1. triclinic C4H8AgFN8 (P-1): HSE06 computed lowest direct bandgap 5.24 eV, computed band gap with SOC 5.10 eV
2. cubic ordered Ga0.25Al0.75As (P-43m): r2SCAN mean Ga Bader volume 16.6 Å^3, mean Al Bader volume 7.4 Å^3, mean As Bader volume 36.0 Å^3
3. hexagonal Y3CuAl3Ge2 (P-62m): r2SCAN incompressibility 89 GPa
4. tetragonal Ba2YPt4Sn3 (P-4m2): r2SCAN lightness in the CIE L*a*b* color space 72, CIE a* 9, colour coordinate b* 6, chroma C* 11
5. tetragonal In2GaPSb2 (P-4m2): PET-OMat-S (machine-learned potential) elastic tensor component C44 31.78 GPa, Poisson's ratio (Voigt–Reuss–Hill average) 0.269, calculated Vickers hardness (empirical relation) 3.740 GPa, polycrystalline longitudinal elastic wave velocity vl 3.901 km s⁻¹, transverse acoustic velocity vT in polycrystalline form 2.193 km s⁻¹, θD from the mean sound velocity 231.7 K
6. rock-salt HfN (Fm-3m): SCAN elastic tensor component C33 642 GPa, elastic tensor component C44 118 GPa, elastic tensor component C66 118 GPa; vs experiment: C44 150 GPa (rock salt)
7. hexagonal Zr3Cu4Si2 (P-62m): r2SCAN lightness in the CIE L*a*b* color space 78, CIE a* -1, colour coordinate b* 0.00, chroma C* 1
8. NbC (P63/mmc): isotropic Eliashberg theory in r2SCAN Tc (isotropic Migdal–Eliashberg) 11.7 K; vs experiment: NbC (Fm-3m): superconducting temperature 11.5 K (by magnetic susceptibility, on a single crystal)
9. monoclinic KSbI4 (C2/m): HSE06+D3 lattice parameter a 14.07 Å, lattice parameter b 4.462 Å, cell length c 8.704 Å, crystallographic density Dx 4.178 g/cm^3, mean nearest-neighbour (NN) spacing 3.098 Å, β angle of the conventional unit cell 103.5 deg
10. monoclinic La2ONAt (C2/m): r2SCAN+rVV10 shifted to the HSE06 gap 589 nm refractive index for polarization 28° off the c-axis 2.37, index of refraction at 589 nm along a principal axis tilted 56° from a 2.45, b-axis refractive index at 589 nm 2.56
11. rhombohedral TiVMo2O6 (R3), +3.6% biaxial strain in (0001), no Poisson relaxation: LDA (remark: doubtful) density of electronic states g(E) within roughly 0.2 eV on either side of the Fermi level 0.640 states/eV per atom, spin polarisation of the electronic states near the Fermi level -36.68 %, largest local spin magnetic moment μ_spin 1.245 Bohr magnetons
12. L12 PdCu3 (Pm-3m): r2SCAN high-energy cut-off of the phonon spectrum 32 meV
13. trigonal Pb2SnS2Te (P-3m1): r2SCAN (remark: doubtful) hole effective mass mh* harmonically averaged over directions 0.106 mₑ
14. K2SrOsO6 (Fm-3m): PBEsol softest optical mode frequency at q = 0 (negative if unstable) -67.23 1/cm
15. tetragonal ScPtCu2 (I4/mmm): r2SCAN ΔHf -0.62 eV/atom
16. IrI4 (C2/m): r2SCAN+rVV10 mean Ir Bader volume 18.4 Å^3, mean I Bader volume 40.3 Å^3